| Crystal | Symmetry | System | Theory | Result | experiment |
|---|---|---|---|---|---|
| MgF2(101) covered by Rh(001) | - | - | r²SCAN+rVV10 | spacing 2.16 Å | - |
| CsCuUS3 | Cmcm, no. 63 | - | r²SCAN+rVV10 | volume 26 Å³ per atom | volume = 26.11 Å³/atom (153 K, diffraction) |
| Ba2Ru3O8 | C2/m, no. 12 | - | r²SCAN shifted to the HSE06 gap | refractive index at 589 nm (perpendicular to the bc plane) 2.22; refractive index at 589 nm (at 4° from c) 2.91; refractive index at 589 nm (nearly perpendicular to the ac plane) 3.61 | - |
| BaIrCuAl5 | Imm2, no. 44 | - | DFT (r2SCAN) | resistivity at 300 K (a) 11 μΩ cm; resistivity at 300 K (b) 29 μΩ cm; resistivity at 300 K (c) 27 μΩ cm | - |
| InAl2BiSb2 | I-4m2 | (100) surface | r²SCAN+rVV10 | surface energy 0.6 J/m² | - |
| BaCa5Zn6 | Cmmm, no. 65 | - | DFT (r2SCAN) | states at the Fermi level 0.69 per eV per atom | - |
| LiVF4 | P2/c | - | r²SCAN+U | nearest neighbours (V–F) 1.87 Å; nearest neighbours (Li–F) 1.99 Å | - |
| ErIrSn | P-62m, no. 189 | (11-21) face, 2 Ir termination above 2 Er | DFT (r2SCAN) | work function 4.0 eV | - |
| TaO(AsO4) | P4/n, no. 85 | - | hybrid DFT (HSE06) | theoretical band gap 5.4 eV | - |
| Ca2MnTaO6 | P2_1/m, no. 11 | T = 300 K | r²SCAN+U | median free path (heat carriers) 25 nm; median speed (heat carriers) 3.2 km/s; median lifetime (heat carriers) 6.8 ps | - |
| Ca2Pd4P3 | I-4m2 | - | DFT (r2SCAN) | reflectance (450 nm) 38 %; reflectance (550 nm) 43 %; reflectance (633 nm) 50 %; reflectance (650 nm) 50 % | - |
| Ag3CoF6 | Immm, no. 71 | - | r²SCAN+U | mean electron mass 0.54 electron masses | - |